Calculated properties

- Tl3Sc2InTe6 in #12: r²SCAN+rVV10 Tl 6s PDOS at EF (states/eV/Tl atom) 0.024, Tl 6p PDOS at EF (states/eV/Tl atom) 0.062, Sc 3d PDOS at EF (states/eV/Sc atom) 0.28, In 5s PDOS at EF (states/eV/In atom) 0.43, In 5p PDOS at EF (states/eV/In atom) 0.010, Te 5s PDOS at EF (states/eV/Te atom) 0.004
- Sc2GeTe4 in C2/m, temperature: 300: hybrid DFT (HSE06) maximum directional lattice thermal conductivity κ_lat at T = 300 K (BTE with HSE06 force constants) 1.45 W/(m K), average isotopically pure lattice thermal conductivity at 300 K (BTE, HSE06) 1.08 W/(m K), relative contribution of four-phonon processes to the scattering of heat-carrying modes at 300 K, from the Boltzmann transport equation with HSE06 17.3 %, Λ50 at 300 K (phonon BTE, HSE06) 11.7 nm, lattice thermal conductivity κa at 300 K (Boltzmann transport, HSE06 hybrid functional) 0.77 W/(m K), κ_lat along the b axis at 300 K from the phonon Boltzmann equation in HSE06 1.45 W/(m K)
- SiSeS in #65, F-on-Se substitution (F_Se): r²SCAN+rVV10 with HSE06 band edges photoluminescence linewidth at 300 K for recombination of a conduction-band electron with the defect in charge state +1 0.49 eV
- Li2O2 in P-62m, C on O's site, site 4h at 1/3 2/3 0.19: hybrid DFT (HSE06) (remark: further charges may be stable) E(0/-2) - E_VBM 2.43 eV, E_CBM - E(0/-2) 1.80 eV
- ZrIrAl in #194: SCAN+rVV10 atomic volume 17.0 Å^3/atom
- UNiGa5 in #123: DFT (r2SCAN) density of electronic states at εF 0.48 per eV per atom
- TaCoNiB2 in #119, (114) surface, ISPIN = 1: DFT (r2SCAN) work function φ 4.53 eV
- MoO3 in #191: DFT (r2SCAN) density of states effective mass for electrons 0.70 m0, effective DOS Nc (T = 300 K) 1.5e+19 per cm³, energy separation to the next conduction band 0.06 eV, effective mass (holes) 2.0 m0, DOS effective mass m*_DOS (holes) 6.3 m0, 300 K effective density of valence-band states NV 4e+20 per cm³
- SrCa(O2)2 in #12, conduction-band electrons: HSE06 + spin-orbit coupling Seebeck coefficient at 900 K and a carrier concentration of 1e+18 cm⁻³ -734 μV/K, Seebeck coefficient at 900 K and a carrier concentration of 1e+19 cm⁻³ -536 μV/K, Seebeck coefficient at 900 K and a carrier concentration of 1e+20 cm⁻³ -338 μV/K, Seebeck coefficient at 900 K and a carrier concentration of 1e+21 cm⁻³ -146 μV/K
- TaMoZn4 in #216, in the ZrMoZn4 lattice: DFT (r2SCAN) intrinsic resistivity at 300 K 41.8 μΩ·cm
- CuInSiSe4 in I-4: r²SCAN+rVV10 bulk modulus K 42 GPa
- trirutile-type LiV2F6: r²SCAN+U interband ε2 at 3 eV 0.00, interband ε2 at 5 eV 0.11
- PdSi–Si(100) interface, with Te segregated at the interface: r²SCAN with HSE06 band edges (remark: this method failed its lab check) Schottky barrier to the conduction band 0.57 eV, Schottky barrier to the valence band 0.55 eV
- wolframite-type MgMoO4, P = 6 GPa: r²SCAN+D3(BJ) frequency of the lowest Γ-point optical mode (negative values denote imaginary frequencies) 128.7 cm^-1, average high-frequency dielectric constant 4.579, n∞ (orientational average) 2.140 [experiment: MgMoO4 (C2/m) at ambient pressure: refractive index = 1.83 (powder, at 589 nm, middle principal value, grain immersion in white light)]
- Sr3Pd4Zn2 in #12: DFT (r2SCAN) Vzz at the Zn nucleus 3.38 ×10²¹ V/m², quadrupole asymmetry parameter for zinc 0.21, absolute value of the nuclear quadrupole coupling constant of zinc 9.97 MHz, highest nuclear quadrupole resonance frequency of zinc 2.97 MHz
- Sr4Cu2N in #139: r²SCAN+SOC E_f -0.17 eV/atom
- Sc3In in #221: DFT (r2SCAN) E_f -0.36 eV/atom
- Ca2Pt3O8 in R-3m: r²SCAN + spin-orbit coupling (remark: The undoped crystal's own electrons and holes change the coefficient by 10 μV/K or more up to 10¹⁸ per cm³ at 900 K, and the second set's often at heavier doping and lower temperature too. Those values hang on the gap, and on giving electrons and holes the same relaxation time. r2SCAN usually makes a gap too narrow. HSE06 gives these bands a gap of 2.98 eV) thermoelectric power of the undoped crystal parallel to the a axis at 900 K -376 μV/K, thermoelectric power of the undoped crystal parallel to the c axis at 900 K -540 μV/K
- Zr3Fe2Cu in P4/mmm: DFT (r2SCAN) dNN(Zr–Fe) 2.74 Å, dNN(Zr–Cu) 2.84 Å
- Sr3GaAlSn2 in #44, (011) surface, Sr-terminated, with Sn and Ga beneath and, on the other side, Sr-terminated, with Sr, Sn and Al beneath: DFT (r2SCAN) average surface energy 0.84 J/m2, directionally averaged mean tensile surface stress f 0.2 N/m
- Si9C9F in #164: r²SCAN+rVV10 E_f -0.49 eV/atom
- Na4OBr2 in #139, conduction-band electrons: r²SCAN + spin-orbit coupling Seebeck coefficient at 300 K and a carrier concentration of 1e+18 cm⁻³ -355 μV/K, Seebeck coefficient at 300 K and a carrier concentration of 1e+19 cm⁻³ -170 μV/K, Seebeck coefficient at 300 K and a carrier concentration of 1e+20 cm⁻³ -48 μV/K
- In2Te in P-3m1: r²SCAN+rVV10 (remark: metallic, and in good metals electrons carry most of the heat) electronic part of the thermal conductivity (WF law, r2SCAN, 300 K) 22 W/(m K), bulk-to-shear modulus ratio 1.78, P-wave velocity VP 2.89 km/s, transverse sound velocity 1.64 km/s, average sound velocity 1.82 km/s, Debye temperature TD 174 K, minimum lattice contribution to the thermal conductivity 0.35 W/(m K)
- Ba4SrInAl5 in #187: DFT (r2SCAN) electron occupation of the 3p subshell per aluminum atom 2.6, EF-referenced center of mass of the occupied Al 3p partial DOS -2.22 eV